Computed values

Q: What does TASK give for strontium disilicide in P4_332, cubic?
A: The computed smallest valence-to-conduction band gap at the same k-point is 0.205 eV.
As measured, it has a smallest direct gap of 0.04 eV (polycrystal, interband onset in infrared optical conductivity).

Task: estimate the r2SCAN+D4 result for BAl2N3 in Cc, monoclinic ((100) plane strained biaxially by +1%).
Answer: computed smallest valence-to-conduction band gap at the same k-point 3.863 eV

Task: estimate the rVV10 result for WMo2S2Se4 in Cm, monoclinic.
Answer: computed smallest valence-to-conduction band gap at the same k-point 1.200 eV

Q: What does HSE03 give for a zinc selenide(100) slab in Pmmn, orthorhombic (8.0 Å thick layer)?
A: The computed smallest valence-to-conduction band gap at the same k-point is 2.665 eV.
As measured, bulk ZnSe (F-43m) has a band gap of 2.67 eV (300 K, direct).

Q: What does DFT-LDA give for CuAu-ordered InGaP2 in P-4m2 (+1.2% biaxial strain in the (001) plane)?
A: The computed smallest valence-to-conduction band gap at the same k-point is 0.719 eV.
In the lab, unstrained Ga0.5In0.5P (alloy, F-43m) shows a band gap of 1.98 eV.

Task: estimate the B1WC result for Cs3SbO4 in Imm2, orthorhombic.
Answer: computed smallest valence-to-conduction band gap at the same k-point 4.269 eV

Q: What does r2SCAN+D4 give for a perovskite LuGaO3(100) slab (5.5 Å thick layer)?
A: The computed smallest valence-to-conduction band gap at the same k-point is 3.009 eV.

Q: What does TPSSh give for C16H10O4S10 in P-1, triclinic (at 1 GPa)?
A: The computed smallest valence-to-conduction band gap at the same k-point is 1.340 eV.

Q: What does HSE give for a Rb2GeBr2I2(100) slab in I4/mmm, tetragonal (13.6 Å thick layer)?
A: The computed smallest valence-to-conduction band gap at the same k-point is 2.069 eV.

Q: What does GAM give for a Cu2GeS2Se(010) slab in Imm2, orthorhombic (16.8 Å thick layer)?
A: The computed smallest valence-to-conduction band gap at the same k-point is 0.176 eV.

Q: What does SCAN+rVV10 give for KAgF6 in R-3m (at 1.5 GPa)?
A: The computed smallest valence-to-conduction band gap at the same k-point is 1.816 eV.

Task: estimate the DD-RSH-CAM result for Al8C2S7O in Cm.
Answer: computed smallest valence-to-conduction band gap at the same k-point 3.587 eV

Task: estimate the WC result for double perovskite LiLa2NbO6 ((001) plane strained biaxially by -0.5%).
Answer: computed smallest valence-to-conduction band gap at the same k-point 3.538 eV

Task: estimate the HSE06+D3(BJ) result for gallium(II) sulfide in R-3m, rhombohedral.
Answer: computed smallest valence-to-conduction band gap at the same k-point 2.622 eV
As measured, GaS (3-layer polytype, R-3m) has a band gap of 2.55 eV (film, room-temperature photoluminescence).

Q: What does HSE give for BaSrPBr in R3m, rhombohedral?
A: The computed smallest valence-to-conduction band gap at the same k-point is 2.227 eV.

Task: estimate the M08-HX result for ordered MgSb0.5As1.5 in Cmc2_1, orthorhombic (at 1.5 GPa).
Answer: computed smallest valence-to-conduction band gap at the same k-point 3.595 eV

Task: estimate the N12-SX result for Ge4SF6 in R3 (at 6 GPa).
Answer: computed smallest valence-to-conduction band gap at the same k-point 3.807 eV

Q: What does HSE give for RbLi5H4At2 in C222, orthorhombic?
A: The computed smallest valence-to-conduction band gap at the same k-point is 4.300 eV and the harmonic mean of the directional hole effective masses is 1.178 m_e.

Task: estimate the SOGGA11-X result for anti-Ruddlesden–Popper Ca4Bi2O.
Answer: computed smallest valence-to-conduction band gap at the same k-point 3.280 eV

Task: estimate the GGA-PBEsol result for Ca2AsI in P3m1, trigonal (shear strain of +1.12% between the [0001] and [1-100] directions).
Answer: computed smallest valence-to-conduction band gap at the same k-point 2.055 eV

Q: What does r²SCAN give for Mg2Zn2S3Te in Amm2, orthorhombic?
A: The computed smallest valence-to-conduction band gap at the same k-point is 1.573 eV.

Q: What does HSE give for Na3HF2 in Immm, orthorhombic (+1.6% axial strain in the [001] direction)?
A: The computed smallest valence-to-conduction band gap at the same k-point is 6.828 eV.

Q: What does WC give for InGa3AlAs2Sb3 in Cm, monoclinic (remark: doubtful: the gap is so narrow that the bands may be crossed or inverted)?
A: The computed smallest valence-to-conduction band gap at the same k-point is 0.049 eV.

Task: estimate the HSE result for ordered Sn0.125Ge0.25Si0.625 in R3m, rhombohedral.
Answer: computed smallest valence-to-conduction band gap at the same k-point 0.899 eV

Q: What does r²SCAN give for Li6SbO5I in F-43m, cubic?
A: The computed smallest valence-to-conduction band gap at the same k-point is 2.947 eV.

Q: What does DFT-LDA give for Zr3S2Se4 in P3m1, trigonal?
A: The computed smallest valence-to-conduction band gap at the same k-point is 0.885 eV.

Q: What does HSE06+D3 give for C4F6 in R-3m (at 6 GPa)?
A: The computed smallest valence-to-conduction band gap at the same k-point is 7.495 eV.

Task: estimate the r²SCAN result for KCuCl2 in I-42d, tetragonal ((001) plane strained biaxially by +0.75%).
Answer: computed smallest valence-to-conduction band gap at the same k-point 1.780 eV

Q: What does AM05 give for Li3H3I2ClBr3 in Cm, monoclinic?
A: The computed smallest valence-to-conduction band gap at the same k-point is 4.110 eV.

Q: What does HSE06@PBE give for CaZn2P2 in P-3m1, trigonal ((0001) plane strained biaxially by +3%)?
A: The computed smallest valence-to-conduction band gap at the same k-point is 1.311 eV.

Q: What does GGA-PBEsol give for MgAg2SiTe3S in P1, triclinic?
A: The computed smallest valence-to-conduction band gap at the same k-point is 0.955 eV.

Q: What does HSE give for LuAlB2O6 in R-3, rhombohedral ((0001) plane strained biaxially by +0.8%)?
A: The computed smallest valence-to-conduction band gap at the same k-point is 7.828 eV, the median of the optical transition energies is 14.01 eV, the total energy per atom referenced to zero strain is 1.475 meV per atom and the mean biaxial stress (tension positive) is 3.423 GPa.